Measured properties

| formula | unit-cell volume [Å³], lab-measured |
|---|---|
| Cu2O (Pn-3m, 6 atoms per cell, 295 K, synchrotron X-ray diffraction) | 77.8 |
| H8C5IN3 (P21/c, 68 atoms per cell, 100 K, diffraction) | 776 |
| PrClH2 (R-3m, hexagonal axes, Z = 6) | 393.6 |
| GdTlS2 (R-3m, hexagonal axes, Z = 3, diffraction) | 317.9 |
| BaMnAsF (P4/nmm, 8 atoms per cell, powder X-ray diffraction) | 175.1 |
| DyVO4 (I41/amd, 24 atoms per cell, powder) | 322.3 |
| EuMg2 (MgZn2 type (C14), P63/mmc, 12 atoms per cell) | 363.6 |
| C (hexagonal graphite, P63/mmc, 4 atoms per cell, 300 K, quoted earlier experiment) | 35.21 |